{"formula": "CdLi2Br4", "sg": "P-42m, No. 111", "xc": "PBEsol", "remark": "without LO-TO splitting", "highest phonon wavenumber at q = 0 (without LO–TO splitting) [1/cm]": 332}
{"formula": "GaZn2LiSe4", "sg": "I-42m, No. 121", "xc": "PBEsol", "remark": "without LO-TO splitting", "highest phonon wavenumber at q = 0 (without LO–TO splitting) [1/cm]": 367}
{"formula": "CoFeO5P", "sg": "Pnma, No. 62", "xc": "r²SCAN+U", "remark": "without LO-TO splitting", "highest phonon wavenumber at q = 0 (without LO–TO splitting) [1/cm]": 1120}
{"formula": "Al5Co2Ti", "sg": "I4/mmm, No. 139", "xc": "MACE-MPA-0 (machine-learned potential)", "remark": "without LO-TO splitting", "highest phonon wavenumber at q = 0 (without LO–TO splitting) [1/cm]": 362}
{"formula": "Hg3Ni2Y3", "sg": "P-62m, No. 189", "xc": "MACE-MPA-0 (machine-learned potential)", "remark": "without LO-TO splitting", "highest phonon wavenumber at q = 0 (without LO–TO splitting) [1/cm]": 137}
{"formula": "γ-MoC", "sg": "P-6m2", "case": "+3% biaxial strain in the (10-10) plane, other dimensions held", "xc": "PBEsol", "remark": "without LO-TO splitting", "highest phonon wavenumber at q = 0 (without LO–TO splitting) [1/cm]": 552}
{"formula": "ordered Mg0.5Cd0.5Se0.5S0.5", "sg": "Pmm2, No. 25", "case": "-2.25% biaxial strain in the (001) plane", "xc": "rVV10", "remark": "without LO-TO splitting", "highest phonon wavenumber at q = 0 (without LO–TO splitting) [1/cm]": 263}
{"formula": "SnHfBa2O6", "sg": "Fm-3m, No. 225", "xc": "r2SCAN", "remark": "without LO-TO splitting", "highest phonon wavenumber at q = 0 (without LO–TO splitting) [1/cm]": 784}
{"formula": "YAsS3", "sg": "Ama2, No. 40", "xc": "r²SCAN+rVV10", "remark": "without LO-TO splitting", "highest phonon wavenumber at q = 0 (without LO–TO splitting) [1/cm]": 370}
{"formula": "ordered Cs0.5Rb0.5Te", "sg": "Pmc2_1, No. 26", "xc": "r2SCAN", "remark": "without LO-TO splitting", "highest phonon wavenumber at q = 0 (without LO–TO splitting) [1/cm]": 169}
{"formula": "rock-salt NaCl", "sg": "Fm-3m", "experimental value": "NaCl (Fm-3m): highest zone-centre phonon 164 cm⁻¹ (film, far-infrared transmission)", "xc": "revTPSS", "remark": "without LO-TO splitting", "highest phonon wavenumber at q = 0 (without LO–TO splitting) [1/cm]": 163}
{"formula": "PdCuGa2", "sg": "P4/mmm", "xc": "HSE06", "remark": "without LO-TO splitting", "highest phonon wavenumber at q = 0 (without LO–TO splitting) [1/cm]": 199}
{"formula": "cadmium silicon phosphide", "sg": "I-42d, No. 122", "xc": "r²SCANh", "remark": "without LO-TO splitting", "highest phonon wavenumber at q = 0 (without LO–TO splitting) [1/cm]": 486}
{"formula": "Pt2B", "sg": "P63/mmc", "xc": "r2SCAN", "remark": "has imaginary modes; without LO-TO splitting", "highest phonon wavenumber at q = 0 (without LO–TO splitting) [1/cm]": 515}
{"formula": "GaLuF6", "sg": "R-3, No. 148", "xc": "HSE06", "remark": "without LO-TO splitting", "highest phonon wavenumber at q = 0 (without LO–TO splitting) [1/cm]": 650}
{"formula": "AgPtZr", "sg": "I4mm, No. 107", "case": "on the lattice of TiPtAg", "xc": "HSE06", "remark": "without LO-TO splitting", "highest phonon wavenumber at q = 0 (without LO–TO splitting) [1/cm]": 240}
{"formula": "BeCuP", "sg": "P63mc", "xc": "r2SCAN", "remark": "without LO-TO splitting", "highest phonon wavenumber at q = 0 (without LO–TO splitting) [1/cm]": 647}
{"formula": "TiMnCoSn", "sg": "F-43m", "case": "+3% biaxial strain in the (001) plane, other dimensions held", "xc": "HISS", "remark": "without LO-TO splitting", "highest phonon wavenumber at q = 0 (without LO–TO splitting) [1/cm]": 287}
{"formula": "ordered Sr0.25Ca0.75O", "sg": "Pm-3m, No. 221", "case": "+2% biaxial strain in the (001) plane", "xc": "PBEsol+D3(BJ)", "remark": "without LO-TO splitting", "highest phonon wavenumber at q = 0 (without LO–TO splitting) [1/cm]": 425}
{"formula": "ordered Cs0.25Rb0.25K0.5Cl", "sg": "P2/m, No. 10", "xc": "PET-OMat-S+D3(BJ) (machine-learned potential)", "remark": "without LO-TO splitting", "highest phonon wavenumber at q = 0 (without LO–TO splitting) [1/cm]": 153}
{"formula": "ordered In0.25Ga0.75P0.75Sb0.25", "sg": "Pm, No. 6", "case": "+4.5% shear strain between [010] and [100]", "xc": "HSE06", "remark": "without LO-TO splitting", "highest phonon wavenumber at q = 0 (without LO–TO splitting) [1/cm]": 350}
{"formula": "NbBaP2O8", "sg": "C2/m, No. 12", "xc": "MACE-MPA-0 (machine-learned potential)", "remark": "without LO-TO splitting", "highest phonon wavenumber at q = 0 (without LO–TO splitting) [1/cm]": 1103}
{"formula": "Fe3Zn", "sg": "Fm-3m", "xc": "PBEsol", "remark": "without LO-TO splitting", "highest phonon wavenumber at q = 0 (without LO–TO splitting) [1/cm]": 289}
{"formula": "W2MoN3", "sg": "R32, No. 155", "xc": "HSE12s", "remark": "without LO-TO splitting", "highest phonon wavenumber at q = 0 (without LO–TO splitting) [1/cm]": 542}